| crystal | symmetry | case | functional | remark | result | observed |
|---|---|---|---|---|---|---|
| monoclinic CsPrP$_4$O$_{12}$ | P2$_1$, monoclinic | - | DFT (r2SCAN) | - | elastic modulus c$_{46}$ 4.3 GPa | - |
| orthorhombic DyWB$_4$ | Pbam, orthorhombic | - | DFT (r2SCAN) | - | number of 5d electrons per dysprosium atom in filled states 2.1; VBM-referenced center of mass of the occupied Dy 5d partial DOS -3.81 eV; number of 5d electrons per tungsten atom in filled states 4.7; VBM-referenced center of mass of the occupied W 5d partial DOS -3.32 eV; number of 2p electrons per boron atom in filled states 2.5; VBM-referenced center of mass of the occupied B 2p partial DOS -4.46 eV | - |
| tetragonal CaZr$_4$Zn$_5$ | P4/mmm, tetragonal | - | DFT (r2SCAN) | - | worst-axis resistivity scaling figure of merit ρ$_0$ × λ 160 ×10⁻¹⁶ Ω m² | - |
| orthorhombic V$_2$RhPt$_5$ | Amm2, orthorhombic | - | DFT (r2SCAN) | - | logarithmic volume derivative of the magnetic moment 5.29; bulk modulus −V(∂P/∂V) 257 GPa | - |
| tetragonal divanadium hydride | I4$_1$/amd, tetragonal | - | DFT (r2SCAN) | - | ħω_max 240 meV | - |
| wurtzite CdSe | P63mc | - | MACE-MPA-0 (machine-learned potential) | - | volume per atom 30.3 Å³/atom | volume = 28.05 Å³/atom (diffraction) |
| monoclinic In$_4$SnS$_7$ | Pc, monoclinic | - | r²SCAN+rVV10 | - | B/G ratio 2.16; longitudinal wave speed c$_L$ 3.25 km s⁻¹; v$_t$ 1.74 km s⁻¹; Debye sound velocity v$_D$ 1.94 km s⁻¹; T$_{Debye}$ 191 K; minimum lattice contribution to the thermal conductivity 0.41 W m-1 K-1 | - |
| triclinic AlBrI$_2$ | P$\bar{1}$, triclinic | - | DFT (LDA) | doubtful: it includes the strain energy of another functional's geometry | ΔE$_f$ -1.08 eV per atom | - |
| trigonal W$_2$MoSe$_2$S$_4$ | P3m1, trigonal | - | r²SCAN+rVV10 | - | computed E$_g$^dir (with SOC) 1.15 eV | - |
| germanium phosphide | - | neutral $\mathrm{V_{P}}$ defect in a sheet, 48-atom cell | hybrid DFT (HSE06) | doubtful: a missing or small moment may come from starting with too little spin, or none | computed max. energy gap near E$_F$ 0.965 eV; computed E$_{gap}$ (HOMO-LUMO) 0.000 eV | - |
| orthorhombic NbCrCo | Imma, orthorhombic | at 6 GPa | DFT (r2SCAN) | without LO-TO splitting | highest phonon wavenumber at q = 0 (without LO–TO splitting) 345 1/cm | - |
| tetragonal Y$_2$AgCu$_3$ | P4mm, tetragonal | - | DFT-PBEsol | - | min. optical phonon freq. at Γ (imag. as negative) 58.41 1/cm; phonon-limited basal-plane resistivity at 300 K 15.24 micro-ohm cm; ρ$_c$ (phonon-limited, 300 K) 25.91 micro-ohm cm; λ 0.278; electron mean free path at 300 K 9.218 nm | - |
| monoclinic PbBeGeO$_4$ | Cm, monoclinic | - | DFT (r2SCAN) | - | electron effective mass along the b axis 0.87 mₑ; electron mass 14° off the c-axis 1.8 mₑ; electron mass in a direction 14° away from the perpendicular to the b–c plane 2.4 mₑ | - |
| rhombohedral Sc$_4$Rh$_2$CuGa | R$\bar{3}$m, rhombohedral | - | DFT (r2SCAN) | - | density of states at the Fermi level 0.51 per eV per atom | - |
| tetragonal BiNiO$_4$ | I4$_1$md, tetragonal | - | r²SCAN+U | - | bulk elastic modulus 146 GPa | - |
| rhombohedral K$_2$TlAsCl$_6$ | R3, rhombohedral | - | optB88-vdW | - | hole conductivity effective mass (directional harmonic mean) 0.429 mₑ | - |
| rhombohedral SrNi$_4$O$_8$ | R$\bar{3}$m, rhombohedral | - | r²SCAN+U | - | G-modulus 52.7 GPa; modulus of elasticity in tension 135 GPa; Poisson's ratio σ 0.28; mass density 4.50 g/cc; bulk modulus −V(∂P/∂V) 96.6 GPa; universal elastic anisotropy index 2.4 | - |
| monoclinic Na$_2$LaPuSe$_4$ | P2/m, monoclinic | - | hybrid DFT (HSE06) | - | computed smallest direct band-gap energy E$_g$,dir 2.48 eV | - |
| Pd3Pt2Au | P4/mmm | - | DFT (r2SCAN) | - | worst-axis resistivity scaling figure of merit ρ$_0$ × λ 9.54 ×10⁻¹⁶ Ω m²; current spin polarization 7 % | - |
| K2MgGeTe4 | I-42m | - | r²SCAN+rVV10 | - | volume per atom 32.6 Å³/atom | - |
| orthorhombic LaMg$_2$Zn | Cmcm, orthorhombic | - | DFT (r2SCAN) | - | ΔE$_f$ -0.21 eV per atom | - |
| Ru2RhAl3 | Cmmm | - | optB88-vdW | - | min. optical phonon freq. at Γ (imag. as negative) 122.9 1/cm | - |
| monoclinic Li$_3$Mn$_3$CrO$_8$ | C2/m, monoclinic | - | r²SCAN+U | - | E_above_hull 81 meV per atom; mass density 4.25 g/cc | - |
| tetragonal Sc$_5$GeS$_4$ | I4/m, tetragonal | - | DFT (r2SCAN) | - | Re(ε) at 633 nm 4.4; imaginary part of the relative permittivity at 633 nm 5.8 | - |
| Ti2Ru4PtAl3 | R3m | - | DFT-PBEsol | - | bulk elastic modulus 228 GPa | - |
| tetragonal SrAu$_4$Al$_8$Si | P4mm, tetragonal | - | DFT (r2SCAN) | - | density of states at the Fermi level 0.27 per eV per atom | - |
| orthorhombic BaMg$_2$Se$_3$ | Cmcm, orthorhombic | - | r²SCAN+rVV10 | - | ε$_s$ 13.8 | - |
| monoclinic GdYI$_6$ | C2, monoclinic | - | r²SCAN+rVV10 | - | hole effective mass m$_h$* at 8° from the (001) normal 0.60 mₑ; hole band mass in a direction inclined at 8° to [100] 1.9 mₑ; m$_h$* along b 4.1 mₑ | - |
| GeSb$_2$Te$_4$(0001) with a K$_2$PtS$_2$(013) overlayer | - | - | r²SCAN+rVV10 with HSE06 band edges | - | valence band offset E$_v$(K$_2$PtS$_2$) − E$_v$(GeSb$_2$Te$_4$) -0.543 eV; conduction band offset E$_c$(K$_2$PtS$_2$) − E$_c$(GeSb$_2$Te$_4$) 1.63 eV | - |
| CsCdBr3 | P63/mmc | Y on Cd's site, in the growth that favours it most | r²SCAN+rVV10 with HSE06 band edges | - | defect formation energy at the valence band maximum (q = +1) -2.27 eV; defect formation energy at the valence band maximum (q = -1) 4.57 eV | - |
| tetragonal Y$_8$TaV$_7$O$_{32}$ | I$\bar{4}$, tetragonal | - | B3LYP | - | magnetization M 0.00 Bohr magnetons per atom | - |
| orthorhombic ordered Mg$_{0.5}$Cd$_{0.25}$Zn$_{0.25}$Te | Pmm2, orthorhombic | - | hybrid DFT (HSE06) | - | computed band-gap energy 2.33 eV | - |